First-principles data

When W₃NbMo₂Ru₃Ni₃ [P1̄, no. 2] is calculated with BEEF-vdW, the atomic volume is 14 Å^3/atom. When a random mixed crystal of Mg₀.₅Ni₀.₅Ta₂O₆ [P4₂/mnm, no. 136] is calculated with r2SCAN+U, the atomic volume is 11 Å^3/atom. We ran r2SCAN+rVV10 on C₂₆H₃₀Cu₂N₄O₁₀ [P1̄, no. 2] and found that its atomic volume is 9 Å^3/atom. We ran vdW-DF2 on cubic SrTiO₃ [Pm3̄m, no. 221] and found that its atomic volume is 13 Å^3/atom. In experiments on it, the volume is 11.91 Å³/atom (diffraction). When ZnInGa [P4/nmm, no. 129] is calculated with r2SCAN, the atomic volume is 20 Å^3/atom. When a random mixed crystal of AgInSe₁.₈Te₀.₂ [I4̄2d, no. 122] is calculated with r2SCAN+rVV10, the atomic volume is 28 Å^3/atom. When Pb₂Zn₃Te₅ [R3m, no. 160] (pressure: 3 GPa) is calculated with PBEsol, the atomic volume is 32 Å^3/atom. We ran r2SCAN+rVV10 on NiCoTe₂ [P4̄m2, no. 115] and found that its atomic volume is 21 Å^3/atom. We ran MACE-MPA-0 (machine-learned potential) on Al2PtPd [P4/mmm] and found that its atomic volume is 14 Å^3/atom. We ran PBEsol on La₃Sb₂Te [P3̄m1, no. 164] and found that its atomic volume is 33 Å^3/atom. When L21 Au₂TiIn is calculated with r2SCAN, the atomic volume is 18 Å^3/atom. As measured, it has a volume of 17.38 Å³/atom (diffraction). When tusionite (MnSn(BO₃)₂) is calculated with r2SCAN+U, the atomic volume is 10 Å^3/atom. In the lab, it shows a volume of 10.15 Å³/atom (diffraction).